Simulation summary

PET-MAD-S 1.6+D3(BJ) (machine-learned potential) run on CsClF6 (R-3m) (remark: without LO-TO splitting) finished: ω_max(Γ) = 610 cm⁻¹
DFT (PBEsol) run on alpha-TiPt, +2.25% shear strain between [100] and [010] (remark: without LO-TO splitting) finished: ω_max(Γ) = 258 cm⁻¹
DFT (r2SCAN) run on SnCSi (Imm2), +2.4% biaxial strain in the (001) plane (remark: without LO-TO splitting) finished: ω_max(Γ) = 581 cm⁻¹
r²SCAN+rVV10 run on orthorhombic TlGeI3 (Pnma) (remark: without LO-TO splitting) finished: ω_max(Γ) = 170 cm⁻¹
PET-OMat-S (machine-learned potential) run on monoclinic GaAl3P2Sb2 (Cm) (remark: without LO-TO splitting) finished: ω_max(Γ) = 412 cm⁻¹
PET-OMat-S (machine-learned potential) run on half-Heusler HfRhAs (F-43m) (remark: without LO-TO splitting) finished: ω_max(Γ) = 200 cm⁻¹
PBE0 run on tetragonal calcium aluminum oxide (Ca12Al14O33) (I-4) (remark: without LO-TO splitting) finished: ω_max(Γ) = 933 cm⁻¹
HSE12 run on trigonal CV2 (P-3m1) (remark: without LO-TO splitting) finished: ω_max(Γ) = 716 cm⁻¹
DFT (PBEsol) run on tetragonal Ga3BSb4 (P-4m2) (remark: without LO-TO splitting) finished: ω_max(Γ) = 475 cm⁻¹
DFT (r2SCAN) run on tetragonal Rh-Co-Sn compound RhCo2Sn (P4/mmm) (remark: without LO-TO splitting) finished: ω_max(Γ) = 231 cm⁻¹
HSE12 run on RhRu (Pm-3m) (remark: doubtful; without LO-TO splitting) finished: ω_max(Γ) = 144 cm⁻¹
HISS run on TiVGaAl (Pmmm) (remark: without LO-TO splitting) finished: ω_max(Γ) = 346 cm⁻¹
PET-OMAD-S (machine-learned potential) run on monoclinic zirconium titanium carbide (Zr2Ti2C3) (C2/m) (remark: without LO-TO splitting) finished: ω_max(Γ) = 633 cm⁻¹
hybrid DFT (HSE06) run on orthorhombic Ba2Au4ZnGaIn2 (C222) (remark: without LO-TO splitting) finished: ω_max(Γ) = 148 cm⁻¹
r²SCAN+rVV10 run on tetragonal protactinium bromide (PaBr4) (I4_1/amd) (remark: has imaginary modes; without LO-TO splitting) finished: ω_max(Γ) = 203 cm⁻¹
BLYP run on KTaO3 (Pm-3m) (remark: without LO-TO splitting) finished: ω_max(Γ) = 493 cm⁻¹; vs experiment: highest zone-centre phonon 838 cm⁻¹ (cubic perovskite, 232 K, infrared reflectance)
HSE12 run on Cs2SrMgBi2 (P-4m2) (remark: without LO-TO splitting) finished: ω_max(Γ) = 180 cm⁻¹
DFT (r2SCAN) run on cubic Zn4P6N12Te (I-43m) (remark: without LO-TO splitting) finished: ω_max(Γ) = 1144 cm⁻¹
r²SCAN+rVV10 run on trigonal ScSiTe3 (P-31m) (remark: without LO-TO splitting) finished: ω_max(Γ) = 518 cm⁻¹
DFT (PBEsol) run on rhombohedral lead zirconium oxide (PbZrO3) (R-3) (remark: without LO-TO splitting) finished: ω_max(Γ) = 631 cm⁻¹
hybrid DFT (HSE06) run on tetragonal manganese silicide (MnSi2) (P4/mmm) (remark: without LO-TO splitting) finished: ω_max(Γ) = 539 cm⁻¹
hybrid DFT (HSE06) run on In2AlGaTe4 (I-42m) (remark: without LO-TO splitting) finished: ω_max(Γ) = 319 cm⁻¹
DFT (r2SCAN) run on pyrochlore Lu2Sn2O7 (remark: without LO-TO splitting) finished: ω_max(Γ) = 764 cm⁻¹
DFT (r2SCAN) run on orthorhombic indium niobium oxide (InNbO4) (Cmmm) (remark: has imaginary modes; without LO-TO splitting) finished: ω_max(Γ) = 792 cm⁻¹; vs experiment: InNbO4 (P2/c): highest zone-centre phonon 817 cm⁻¹ (powder, Raman spectroscopy)
DFT (r2SCAN) run on rhombohedral zirconium nitride (Zr3N2) (R-3m), at 4.5 GPa (remark: without LO-TO splitting) finished: ω_max(Γ) = 501 cm⁻¹
DFT (r2SCAN) run on Ta6Co16Si7 G phase (remark: without LO-TO splitting) finished: ω_max(Γ) = 492 cm⁻¹
SevenNet-0 (machine-learned potential) run on tetragonal rubidium silver silicide (RbAgSi2) (P4/mmm) (remark: doubtful: it relaxed to a cell whose proportions differ from the given one's by over 8%; without LO-TO splitting) finished: ω_max(Γ) = 615 cm⁻¹
PET-OMAD-S (machine-learned potential) run on cubic Ta-Ru-In compound TaRu2In (Fm-3m) (remark: without LO-TO splitting) finished: ω_max(Γ) = 222 cm⁻¹
DFT (r2SCAN) run on Cu2InO4 (I41/a) (remark: without LO-TO splitting) finished: ω_max(Γ) = 671 cm⁻¹
hybrid DFT (HSE06) run on trigonal Ce2N2Se (P-3m1), -3% biaxial strain in the (0001) plane (remark: without LO-TO splitting) finished: ω_max(Γ) = 475 cm⁻¹
hybrid DFT (HSE06) run on cubic Fe-Mn compound FeMn (Pm-3m) (remark: doubtful; without LO-TO splitting) finished: ω_max(Γ) = 237 cm⁻¹
DFT (PBEsol) run on orthorhombic Ga2Al2As3P (Fmm2) (remark: without LO-TO splitting) finished: ω_max(Γ) = 411 cm⁻¹